Simulation summary

## AgTeO4 [P21/c]
r2SCAN results
bulk modulus divided by modulus of rigidity: 1.85
compressional wave velocity: 5.57 km s⁻¹
transverse speed of sound: 3.12 km s⁻¹
average acoustic velocity: 3.47 km s⁻¹
Debye temperature: 453 K
minimum phonon thermal conductivity: 1.3 W/m·K

## ordered Zr<sub>0.5</sub>Ti<sub>0.5</sub>O<sub>2</sub> [P2/c], H interstitial defect (H<sub>i</sub>), Δμ at the growth limit of lowest defect ΔH<sub>f</sub>
r²SCAN with HSE06 band edges results
formation energy with the Fermi level at midgap: 0.33 eV

## VP [I4<sub>1</sub>md]
PBEsol results
remark: without LO-TO splitting
ω<sub>max</sub>(Γ): 410 1/cm

## pyrite-type MnS<sub>2</sub>
BLYP results
modulus of elasticity in shear (isotropic): 31.4 GPa
isotropic modulus of elasticity E: 77.6 GPa
isotropic Poisson ratio ν: 0.234
C<sub>11</sub>: 86.2 GPa
C<sub>12</sub>: 29.7 GPa
C<sub>13</sub>: 29.7 GPa

## KTa<sub>x</sub>Nb<sub>1−x</sub>O<sub>3</sub> (x = 0.5)/CaZrO<sub>3</sub> interface, pseudomorphic on SrZrO<sub>3</sub>(001)
a dielectric-dependent hybrid with spin–orbit coupling results
valence band offset ΔE<sub>v</sub> (positive if lower in CaZrO<sub>3</sub>): 0.648 eV
calculated energy gap of KTa<sub>0.5</sub>Nb<sub>0.5</sub>O<sub>3</sub>: 3.05 eV
calculated energy gap of CaZrO<sub>3</sub>: 5.98 eV

## BaCa(SO<sub>4</sub>)<sub>2</sub> [P-3m1], p-type transport
r²SCAN with spin–orbit coupling results
S at carrier concentration 1e+18 cm⁻³ and T = 600 K: 760 μV/K
S at carrier concentration 1e+19 cm⁻³ and T = 600 K: 562 μV/K
S at carrier concentration 1e+20 cm⁻³ and T = 600 K: 365 μV/K
S at carrier concentration 1e+21 cm⁻³ and T = 600 K: 178 μV/K

## CrVMoO<sub>7</sub> [P-1]
r²SCAN+U shifted to the HSE06 gap results
n<sub>∞</sub>: 2.10
optical permittivity ε<sub>opt</sub>: 4.43
refractive index at 589 nm: 2.18
static electronic birefringence: 0.119
birefringence at 589 nm: 0.130
Abbe's number: 19

## In<sub>2</sub>TeO<sub>6</sub> [P321]
r2SCAN results
mean atoms-in-molecules (AIM) charge on In: 2.05 e
mean atoms-in-molecules (AIM) charge on Te: 3.46 e
mean atoms-in-molecules (AIM) charge on O: -1.26 e

## BaW<sub>2</sub>O<sub>6</sub>(TeO<sub>3</sub>) [Pnma]
r2SCAN results
EFG tensor eigenvalue V<sub>zz</sub> for Ba: -5.79 ×10²¹ V/m²
EFG asymmetry parameter η at the Ba site: 0.81
absolute value of the nuclear quadrupole coupling constant of barium: 33.0 MHz
highest NQR transition frequency for Ba: 18.2 MHz
EFG tensor eigenvalue V<sub>zz</sub> for Te: -43.6 ×10²¹ V/m²
EFG asymmetry parameter η at the Te site: 0.29

## AgHg<sub>2</sub>O<sub>2</sub>(NO<sub>3</sub>) [Pnma]
r²SCAN+rVV10 results
volume per atom: 14 A^3/atom
observed: volume 14.63 Å³/atom (diffraction)

## SrRh2Ga5 [Immm]
r2SCAN results
real part ε<sub>1</sub> of the complex permittivity for 633 nm light: -7.6
ε″(633 nm): 17

## a-AlHfON (31.4 at.% Al, 11.6 at.% Hf, 30.2 at.% O and 26.8 at.% N)
r²SCAN+rVV10 results
remark: a learned potential made the glass; this method failed its lab check; its conductivities tend to be low
thermal conductivity at 600 K from Allen-Feldman theory: 1.20 W/m·K

## TiIrPtZn [I-4m2]
r2SCAN results
DOS(E<sub>F</sub>): 0.31 per eV per atom

## MgNiBN [P4/nmm]
r2SCAN results
free-carrier plasma energy without interband screening: 2.33 eV
minimum principal-axis bare plasma energy ħω_p,min: 0.64 eV
ħω of the lowest plasmon: 14.45 eV
solar absorptance of an opaque sample: 57 %
spectral width of the indefinite-permittivity range: 0.37 eV

## Li<sub>4</sub>AlSbO<sub>6</sub> [C2]
r²SCAN shifted to the HSE06 gap results
refractive index at 589 nm normal to the ab plane: 1.74
n<sub>b</sub>(589 nm): 1.78
refractive index n<sub>a</sub> at 589 nm: 1.78

## MnNbO<sub>4</sub> [C2/m]
r²SCAN+U results
vibrational contribution to the free energy at 50 K: 70 meV per atom
vibrational contribution to the free energy at 100 K: 69 meV per atom
vibrational contribution to the free energy at 200 K: 61 meV per atom
vibrational contribution to the free energy at 298 K: 45 meV per atom
vibrational contribution to the free energy at 600 K: -37 meV per atom
vibrational contribution to the free energy at 1000 K: -202 meV per atom

## CO2 [Pa-3], at 1 GPa
r²SCAN+D4 results
volume per atom: 13 A^3/atom
observed: CO2 (Pa-3) at ambient pressure: volume 14.82 Å³/atom (150 K, diffraction)

## Y<sub>4</sub>Sb<sub>2</sub>PSe [P2/m]
r²SCAN+rVV10 results
PDOS(E<sub>F</sub>) of yttrium 4d orbitals per eV per atom of Y: 0.37
PDOS(E<sub>F</sub>) of antimony 5s orbitals per eV per atom of Sb: 0.002
PDOS(E<sub>F</sub>) of antimony 5p orbitals per eV per atom of Sb: 0.089
PDOS(E<sub>F</sub>) of phosphorus 3p orbitals per eV per atom of P: 0.058
PDOS(E<sub>F</sub>) of selenium 4p orbitals per eV per atom of Se: 0.047

## half-Heusler YPdSb [F-43m]
r²SCAN with spin–orbit coupling results
remark: The undoped crystal's own electrons and holes change the coefficient by 10 μV/K or more up to 10¹⁸ per cm³ at 300 K, up to 10¹⁹ at 600 K and up to 10²⁰ at 900 K, and the second set's often at heavier doping and lower temperature too. Those values hang on the gap, and on giving electrons and holes the same relaxation time. HSE06 gives these bands a gap of 0.34 eV
σ/τ (undoped, 300 K): 0.077 ×10¹⁸ per Ω m s
σ/τ (undoped, 600 K): 1.3 ×10¹⁸ per Ω m s
σ/τ (undoped, 900 K): 4.3 ×10¹⁸ per Ω m s

## Mg<sub>3</sub>PN [Pnma]
r2SCAN results
first-neighbor distance r(Mg–N): 2.11 angstrom
first-neighbor distance r(Mg–P): 2.63 angstrom

## InMnVCl6 [P312]
PBEsol+DMFT results
largest local d moment surviving at long times in the paramagnet: 4.839 μB
largest instantaneous d-shell magnetic moment: 4.855 μB

## MoSn3S6Se2 [C2/m], at 3 GPa
MACE-MPA-0 (machine-learned potential) results
volume per atom: 23 A^3/atom

## AgBiSeF<sub>2</sub> [Cmcm]
r2SCAN results
energy separation ΔE to the next valence band: 0.55 eV

## AgCrZrS<sub>4</sub> [Imma], 300 K
r2SCAN results
frequency at which the normalised accumulated lattice thermal conductivity for 100 nm crystallites reaches 50%: 51 1/cm
frequency at which the normalised accumulated lattice thermal conductivity for 100 nm crystallites reaches 90%: 189 1/cm